Computed values

Within GGA-PBE, tetragonal V$_{2}$OSe$_{2}$ (space group I4/mmm) is found to have a max. atomic moment of 0.99 μ_B, a μ_0M_s of 0.00 T, a Fermi-level spin polarization magnitude of 0.0 % and an energy change from FM to the most stable non-FM ordering of -37 meV per magnetic atom. Within r2SCAN+U fit to orders, Monte Carlo, KFeO2 (space group Pna21) (transition: Néel) is found to have a Néel temperature T$_{N}$ from a fit to the energies of magnetic orderings of 785 K. In the lab, KFeO2 (Pbca) shows a Néel temperature of 1000 K (roughly, by neutron diffraction, on a powder).